Calculated properties

## hafnium tin carbide MAX phase
SOGGA results
volume: 16.8 Å³/atom

## VAsTe₄ (space group C2/m)
r2SCAN+rVV10 results
volume: 28.1 Å³/atom

## delafossite CuInO2 (space group R-3m), -0.5% uniaxial strain along [0001]
r2SCAN-L results
volume: 13.9 Å³/atom
lab value: unstrained CuInO2 (R-3m): volume = 13.60 Å³/atom (diffraction)

## CuNCO (space group Cmcm)
LDA results
volume: 11.8 Å³/atom

## LaThN (space group P-3m1)
r2SCAN+rVV10 results
volume: 24.4 Å³/atom

## Y-Pd-Cu compound YPd₇Cu₅ (space group Imm2)
r²SCAN results
volume: 14.6 Å³/atom

## C2H4CdIN5 (space group P21/c)
r2SCAN+rVV10 results
volume: 13.4 Å³/atom
lab value: volume = 13.88 Å³/atom (293 K, diffraction)

## Ca₈Ga₂Ge (calcium gallium germanide) (space group C2/m)
r²SCAN results
volume: 30.5 Å³/atom

## Fe₆Co₂N (iron cobalt nitride) (space group I4/mmm)
MACE-MPA-0 (machine-learned potential) results
volume: 11.0 Å³/atom

## RbGePo₃ (space group P1̄)
r2SCAN+rVV10 results
volume: 38.9 Å³/atom

## Sn₂TiO₄ (tin titanium oxide) (space group P4₂/mbc), +4.5% isotropic strain within the (001) plane
r²SCAN results
volume: 16.6 Å³/atom

## V₂OF₄ (space group C2/c)
PET-OMat-S (machine-learned potential) results
volume: 12.5 Å³/atom

## V-Cr-Rh compound V₂CrRh₅ (space group Amm2)
r2SCAN+rVV10 results
remark: not the ground state
volume: 13.3 Å³/atom

## YRh₂B₂C (space group Fmmm)
SevenNet-0 (machine-learned potential) results
volume: 12.5 Å³/atom

## Y₃In₂Al₃O₁₂ (yttrium indium aluminum oxide) (space group Ia3̄d)
r²SCAN results
volume: 12.0 Å³/atom

## lanthanum yttrium oxide (LaYO₃) (space group R3̄)
r²SCAN results
volume: 16.0 Å³/atom

## erbium phosphate (ErPO₄) (space group I4₁/amd)
r²SCAN results
volume: 11.6 Å³/atom
lab value: volume = 11.73 Å³/atom (diffraction)

## SrCaSnSi₂ (strontium calcium tin silicide) (space group Pnma)
r²SCAN results
volume: 25.2 Å³/atom

## Ca3InO (space group P63/mmc)
r²SCAN results
volume: 23.9 Å³/atom

## Cs2NiSe16 (space group P42/nbc)
r2SCAN+rVV10 results
volume: 29.1 Å³/atom

## C10H10AgBF4N4S (space group P21212)
r2SCAN+rVV10 results
volume: 10.3 Å³/atom

## Sr₂GaNbO₆ (strontium gallium niobium oxide) (space group I4/m)
LDA results
volume: 11.8 Å³/atom

## ordered GaAs₀.₅Sb₀.₅ (space group Fdd2), I4̄2d-ordered
SevenNet-0 (machine-learned potential) results
volume: 26.7 Å³/atom

## Co-Ni-Pt compound CoNi₂Pt₃ (space group Cmmm)
r²SCAN results
volume: 13.2 Å³/atom

## ScPTe (space group P4/nmm)
LDA results
volume: 20.8 Å³/atom

## Ba2Pb(OH)6 (space group R-3)
r2SCAN+rVV10 results
volume: 12.1 Å³/atom

## Ti-Pt-Zn compound Ti₃Pt₄Zn₂ (space group C2/m)
r²SCAN results
volume: 15.6 Å³/atom

## TiMo2Ga2 (space group P4/mbm)
r²SCAN results
volume: 15.3 Å³/atom

## Co-Ni-Cu compound Co₇Ni₂Cu (space group P3m1), -2.4% uniaxial strain parallel to [0001]
EAM (force field) results
volume: 11.0 Å³/atom

## K-Cu-Bi compound K₂CuBi (space group Cmcm)
r2SCAN+rVV10 results
volume: 33.1 Å³/atom

## Fe-Pt compound FePt₅ (space group C2/m)
r²SCAN results
volume: 14.9 Å³/atom

## Pb₂CdSnSe₄ (lead cadmium tin selenide) (space group Cmmm)
GGA-PBEsol results
volume: 26.3 Å³/atom